Computed values

PET-OMat-S (machine-learned potential) gives tetragonal Ge$_{4}$N$_{8}$PbSi (I$\bar{4}$, #82) (remark: without LO-TO splitting) a top zone-centre optical mode of 841 cm-1.

r2SCAN+rVV10 with HSE06 band edges predicts that I4/mmm Pt2Si(112) on R3m MoS2(0001) (remark: this method failed a lab check: a barrier's change between two metals on one substrate) has an electron barrier height of 0.60 eV and a hole barrier height of 0.81 eV.

DFT-HSE06 predicts that a Si atom occupying an O site in Hf–O glass (33.3 at.% Hf and 66.7 at.% O) (site-averaged) (remark: this method failed its lab check; a learned potential made the glass) has an effective Hubbard correlation energy U of the defect in the +1 charge state of -0.35 eV, an effective Hubbard correlation energy U of the defect in the 0 charge state of 0.91 eV and an effective Hubbard correlation energy U of the defect in the -1 charge state of -0.20 eV.

r2SCAN+U predicts that CaMn3Si2O8 (Pmn21) has a shear modulus of 51 GPa and a Young's modulus of 134 GPa.

rSCAN gives cubic HfInIrMg (F$\bar{4}$3m, #216) a calculated band gap of 0.92 eV.

r2SCAN+rVV10 gives orthorhombic Br$_{4}$K$_{2}$NaRb (Cmcm, #63) a zz component of the Rb electric-field-gradient tensor in its principal axis system of -1.70 ×10²¹ V/m², an asymmetry parameter of the electric field gradient at Rb of 0.14, an abs(C$_{Q}$) for Rb of 5.50 MHz, a highest-frequency Rb NQR line of 2.76 MHz, a zz component of the K electric-field-gradient tensor in its principal axis system of 0.78 ×10²¹ V/m² and an asymmetry parameter of the electric field gradient at K of 0.23.

DFT-HSE06 gives orthorhombic ClI$_{3}$Rb$_{4}$ (Cmmm, #65) a calculated band gap of 4.81 eV.

r2SCAN+U predicts that monoclinic Ni$_{2}$O$_{6}$PoRb$_{2}$ (C2/m, #12) has a rubidium 4p occupation number per atom of 5.9, a barycentre of the filled part of the Rb 4p band referenced to the valence band edge E$_{v}$ of -10.04 eV, a nickel 3d occupation number per atom of 8.2, a barycentre of the filled part of the Ni 3d band referenced to the valence band edge E$_{v}$ of -2.45 eV, a polonium 6p occupation number per atom of 1.4 and a barycentre of the filled part of the Po 6p band referenced to the valence band edge E$_{v}$ of -4.84 eV.

rVV10 gives Ta2Sn2S7Se (P3m1) a calculated band gap of 0.00 eV.

r2SCAN+rVV10 predicts that BaLaAgTe3 (P21/m) has an electron effective mass along [010] of 0.31 m_0, an electron effective mass at 2° from the a axis of 0.40 m_0 and an electron effective mass m$_{e}$* at 2° from the (001) normal of 9.1 m_0.

DFT-HSE06 predicts that monoclinic C$_{16}$H$_{8}$I$_{2}$N$_{2}$O$_{2}$ (P2$_{1}$/c, #14) has a calculated band gap of 1.53 eV. In experiments on C16H8I2N2O2 (P21/c), the optical gap is 1.68 eV (film, 20 nm, UV-vis absorption).

r2SCAN+U+rVV10 predicts that monoclinic Br$_{6}$CuHgTl$_{2}$ (C2/m, #12) has an enthalpy of formation of -0.67 eV per atom.

r2SCAN+rVV10 with HSE06 band edges gives interstitial Zn in SrZn2Sb2 (P-3m1) (in the growth that favours it most) (remark: further charges may be stable) an E$_{form}$ (E$_{F}$ at midgap) of 1.63 eV.

DFT-r2SCAN predicts that tetragonal AsGeIr$_{2}$Sr (I4mm, #107) has a bulk modulus of 80 GPa.

DFT-r2SCAN gives triclinic CuO$_{8}$S$_{2}$Sn (P$\bar{1}$, #2) a C$_{44}$ of 27.2 GPa, a C$_{55}$ of 34.6 GPa, a C$_{66}$ of 34.0 GPa, a C$_{14}$ of 12.3 GPa, a C$_{15}$ of 2.8 GPa and a C$_{16}$ of 8.5 GPa.

DFT-r2SCAN gives orthorhombic ZnTiN$_{2}$ (zinc titanium nitride) (Pmc2$_{1}$, #26) an energy released on O$_{2}$ uptake of 6.06 eV per molecule and a gravimetric O$_{2}$ uptake in the first step of 34.0 %.

r2SCAN+rVV10 with HSE06 band edges gives a Se atom occupying a S lattice site in monoclinic AsS$_{2}$ (P2$_{1}$, #4) (site 2a: 0.4 0.82 0.25) a free-to-bound emission linewidth at 300 K (hole capture in charge state -2) of 0.42 eV.

r2SCAN with HSE06 band edges predicts that a Sn vacancy defect in monoclinic Pt$_{2}$SiSnTi$_{2}$ (Pm, #6) (site 1b, x/a = 0.37, y/b = 0.5, z/c = 0.62) (remark: further charges may be stable) has a free-to-bound emission linewidth at 300 K (hole capture in charge state -1) of 0.19 eV.

DFT-r2SCAN gives the (211) surface plane of tetragonal YVO$_{4}$ (yttrium orthovanadate) (P4/nbm, #125) a surface formation energy of 0.79 J m⁻².

DFT-r2SCAN predicts that trigonal HgMgS$_{2}$ (P3m1, #156) has a mass density of 4.930 g/cm3, a mean nearest-neighbour distance of 2.484 Å, a unit-cell parameter a of 4.108 Å, a lattice parameter c of 6.661 Å and a minimum pair distance r$_{min}$ around Hg sites of 2.556 Å.

r2SCAN+rVV10 gives P21/c Ca3WO6(10-1) on F-43m CdS(110) an interface separation energy of 1.11 J m⁻², a closest atomic contact across the interface of 2.15 Å and a potential step due to the interface dipole of -0.91 eV.

r2SCAN+U predicts that tetragonal Ba$_{3}$O$_{5}$V (I4/mcm, #140) has a valence-band separation E$_{v1}$ − E$_{v2}$ within the VBM spin channel of 1.43 eV.

DFT-HSE06 predicts that Al4NAs2P (I-4) has a softest optical mode frequency at q = 0 (negative if unstable) of 129.8 cm-1.

DFT-HSE06 predicts that interstitial Ru in Pb2ZrTiO6 (R3m) (remark: further charges may be stable) has a zero-phonon line for hole capture in charge state +1 of 2.24 eV, a lattice reorganization energy λ (h⁺ capture, initial q = +1) of 0.61 eV, a ⟨ħω⟩ (h⁺ capture, initial q = +1) of 46 meV, a lower bound on the HR factor for hole capture at charge +1 of 13.2, a classical activation energy for non-radiative capture of a hole by the defect with charge +1 of 1.08 eV and an emission peak energy for radiative hole capture in charge state +1 of 1.63 eV.

DFT-r2SCAN gives trigonal Al$_{4}$GaZn$_{7}$ (P$\bar{3}$m1, #164) a real relative permittivity (n² − k²) at 633 nm of -35 and an imaginary permittivity ε″ at 633 nm of 28.

r2SCAN + spin-orbit coupling gives FeNiIr2 (I-4m2) a net spin magnetization of 0.90 T.

DFT-HSE06 predicts that orthorhombic Fe$_{8}$MnPdPt$_{2}$ (Amm2, #38) ([001], [010] shear strain component = +6.75%) (remark: not the ground state) has a net spin moment of 2.49 μ_B/atom.

DD-r2SCANH with spin-orbit coupling predicts that orthorhombic S$_{3}$TeZn$_{4}$ (Pmn2$_{1}$, #31) has a calculated band gap of 3.29 eV.

r2SCAN+rVV10 predicts that Zn3AsP (Pmm2) has an enthalpy of formation of -0.17 eV per atom.

r2SCAN with HSE06 band edges predicts that an Al atom occupying a Ge lattice site in olivine-type GeMg$_{2}$S$_{4}$ has a FWHM at 300 K of the luminescence from electron capture by a centre of charge 0 of 0.45 eV.

DFT-r2SCAN predicts that Nb10Si3B3 (Fmm2) has a perceptual lightness L* of 77, an a* value of 0.00, a CIELAB yellow-blue coordinate b* of 3 and a C* (CIELAB color) of 3.

HSE06 with spin-orbit coupling gives Tl2Ag2GeTe4 (P2/c) a SOC-induced band gap narrowing (HSE06) of 0.00 eV and an energy gap E$_{g}$ from HSE06 neglecting spin-orbit interaction of 0.00 eV.